Within HSE06 hybrid DFT, Na3Pa2PuTe6 (C2/m) is found to have a calculated VBM–CBM gap of 0.00 eV. CaPbCu₂F₈ (I4̄) was studied in HSE06 hybrid DFT, where its calculated VBM–CBM gap equals 4.12 eV. PbPtS₃ (Pnma) was studied in r2SCAN+rVV10, where its calculated VBM–CBM gap equals 0.38 eV. Within HSE06 hybrid DFT, Ta₆PdSb (Pm3̄) is found to have a calculated VBM–CBM gap of 0.00 eV. Within HSE06 hybrid DFT, Rb₂TlCrBr₆ (P2₁/c) is found to have a calculated VBM–CBM gap of 2.57 eV. Na₄Ag₄GaAl₇O₁₆ (P3m1) was studied in HSE06 hybrid DFT, where its calculated VBM–CBM gap equals 3.55 eV. AgPbTeF (P4/nmm) was studied in HSE12, where its calculated VBM–CBM gap equals 1.69 eV. C₁₃H₁₇BrO₅S (P2₁) was studied in r2SCAN+rVV10, where its calculated VBM–CBM gap equals 4.32 eV. Pd₃Au₂Sn₈ (Cmmm) was studied in r2SCAN meta-GGA, where its calculated VBM–CBM gap equals 0.00 eV. Within SCAN, In2Si2O7 (C2/m) (-1.5% biaxial strain in the (010) plane) is found to have a calculated VBM–CBM gap of 3.57 eV. Within HSE06 hybrid DFT, KTlCuBr₄ (P2₁/m) is found to have a calculated VBM–CBM gap of 1.37 eV. Mg₂Pt₃O₈ (C2/m) was studied in HSE06 hybrid DFT, where its calculated VBM–CBM gap equals 3.04 eV. VTi₂SiC₄ (P3m1) was studied in HSE06 hybrid DFT, where its calculated VBM–CBM gap equals 0.00 eV. Within SG4, a (001)-oriented TaO₂ surface (P2₁/c) (5.1 Å film) is found to have a calculated VBM–CBM gap of 0.90 eV. Experimentally, TaO2 (P42/mnm) has a band gap of 0.3 eV (film, spectroscopic ellipsometry). Pt₂Cu₂Al (R3̄m) was studied in HISS, where its calculated VBM–CBM gap equals 0.00 eV. Mg2HfZrN4 (P2/m) was studied in DSH, where its calculated VBM–CBM gap equals 2.28 eV. Within LDA (VWN), Zn2SnSe4 (I-4) is found to have a calculated VBM–CBM gap of 0.66 eV. VO(OH) (R3m) was studied in r2SCAN+rVV10, where its calculated VBM–CBM gap equals 0.57 eV. GaAl₂N₂Sb (Cm) was studied in HSE06 hybrid DFT, where its calculated VBM–CBM gap equals 0.00 eV. Within PBEsol+DMFT, La₂NiPdZn (Imm2) is found to have a calculated VBM–CBM gap of 0.00 eV. Within HSE06 with spin-orbit coupling, ordered Hf₀.₂₅Zr₀.₇₅O₂ (P4̄3m) is found to have a calculated VBM–CBM gap of 5.75 eV. BiOF (P2₁/c) was studied in HSE06 hybrid DFT, where its calculated VBM–CBM gap equals 4.41 eV. Measurements on BiOF (P4/nmm) find a band gap of 3.93 eV (powder, diffuse reflectance). Within HSE06 hybrid DFT, ilmenite-type TlSbO3 (R-3) is found to have a calculated VBM–CBM gap of 3.26 eV. Within HSE06 hybrid DFT, TlYMo₂O₈ (P3̄m1) is found to have a calculated VBM–CBM gap of 5.07 eV. Within N12, Hf₂PbC MAX phase is found to have a calculated VBM–CBM gap of 0.00 eV. Y₄Fe₄Al (C2/m) was studied in r2SCAN meta-GGA, where its calculated VBM–CBM gap equals 0.00 eV. Within HSE06+D3(BJ), La₂SbBr₂ (P3̄m1) is found to have a calculated VBM–CBM gap of 0.00 eV. Within HSE06 hybrid DFT, USiAsO (Pmmn) is found to have a calculated VBM–CBM gap of 0.00 eV. Hf2ZrNi (P4/mmm) was studied in GGA-PBEsol, where its calculated VBM–CBM gap equals 0.00 eV. MgCd₂WN₄ (I4̄2m) was studied in DFT-LDA, where its calculated VBM–CBM gap equals 1.27 eV. RbMgTiBr₆ (C2/c) was studied in r2SCAN+U+rVV10, where its calculated VBM–CBM gap equals 1.71 eV. Within HSE06 hybrid DFT, LiGd(CN2)2 (P21/m) is found to have a calculated VBM–CBM gap of 4.31 eV.